Computed values

formula & space group & functional & magnetic moment [Bohr magnetons per atom] & experiment \\
\hline
Tl$_{2}$U$_{2}$TiS$_{6}$ & No. 12 & r2SCAN+rVV10 & 0.5 & - \\
U$_{3}$NbSb$_{5}$ & No. 193 & r2SCAN+rVV10 & 0.0 & - \\
Fe2MnGe & Fm-3m & DFT-r2SCAN & 0.0 & Fe2MnGe (hexagonal DO19, P63/mmc): saturation moment per atom 1.212 μB (5 K, vibrating sample magnetometry) \\
SrFe2As2 & I4/mmm & DFT-r2SCAN & 0.0 & - \\